Calculated properties

When CrSb(PO4)2 (P21/m) is calculated with r2SCAN+U, the calculated band gap is 2.89 eV.
We ran HSE on rhombohedral cesium zinc borate fluoride (No. 155) and found that its calculated band gap is 5.48 eV.
We ran GGA-PBEsol on B2 NiAl (Pm-3m) (+4.5% shear strain between [110] and [001]) and found that its calculated band gap is 0.00 eV. As measured, unstrained NiAl (CsCl structure, Pm-3m) has a band gap of 0 eV (metallic, no gap).
We ran HSE on Tm2PtN2 (I4/mmm) (remark: 4f levels left out) and found that its calculated band gap is 0.00 eV.
When monoclinic PoCl (No. 12) ((001) biaxial strain, ε∥ = +2.25%, ε⊥ = 0) is calculated with DFT-LDA (remark: doubtful: it relaxed to a cell whose proportions differ from the given one's by over 8%), the calculated band gap is 0.07 eV.
When TiCoGa5 (P4/mmm) is calculated with r²SCAN, the calculated band gap is 0.00 eV.
When tetragonal Zn₅Re₂N₈ (No. 81) is calculated with r²SCAN, the calculated band gap is 1.27 eV.
We ran HSE on tetragonal CoNiP (No. 129) and found that its calculated band gap is 0.00 eV.
We ran HSE on FrCdP (P4/nmm) and found that its calculated band gap is 1.01 eV.
We ran r²SCAN on orthorhombic LuPt₂Be (No. 63) and found that its calculated band gap is 0.00 eV.
We ran r²SCAN on orthorhombic Y₃Sc₅ (No. 25) and found that its calculated band gap is 0.00 eV.
When hexagonal InBN₂ (No. 187) (constrained to the GaBN₂ lattice) is calculated with HSE12s, the calculated band gap is 0.00 eV.
When monoclinic SrNb₄O₈ (No. 8) is calculated with r²SCAN, the calculated band gap is 0.00 eV.
When Rb2KMn3Br9 (R-3m) is calculated with HSE, the calculated band gap is 4.55 eV.
When trigonal Rb₂Sn₂BiSb (No. 156) is calculated with HSE, the calculated band gap is 0.35 eV.
When monoclinic Ba₃IrAu (No. 11) is calculated with optB86b-vdW, the calculated band gap is 0.00 eV.
We ran r2SCAN+rVV10 on orthorhombic GeOF₂ (No. 52) and found that its calculated band gap is 4.82 eV.
We ran r²SCAN on Ti20Si12C (P2/m) and found that its calculated band gap is 0.00 eV.
When antifluorite dimagnesium stannide is calculated with GW (G0W0 from HSE06), the calculated band gap is 0.48 eV. Experimentally, it has a band gap of 0.36 eV (indirect).
When chalcopyrite CuAlS2 (I-42d) is calculated with DD-r2SCANH with spin-orbit coupling, the calculated band gap is 3.48 eV. In experiments on it, the band gap is 3.55 eV (as the free exciton's energy, at 10 or 77 K, by photoluminescence, on a single crystal).
We ran r2SCANh on YPtSb (F-43m) and found that its calculated band gap is 0.93 eV. As measured, it has a band gap of 0.16 eV (high-temperature resistivity).
When orthorhombic CoFe₂S₃ (No. 59) is calculated with r²SCAN, the calculated band gap is 0.61 eV.
When AlP (P42/mnm) is calculated with HISS, the calculated band gap is 2.87 eV. In the lab, AlP (zincblende, F-43m) shows a band gap of 2.45 eV (298 K, indirect).
We ran QSGW on rhombohedral CaBi₂ZrO₆ (No. 146) and found that its calculated band gap is 5.14 eV.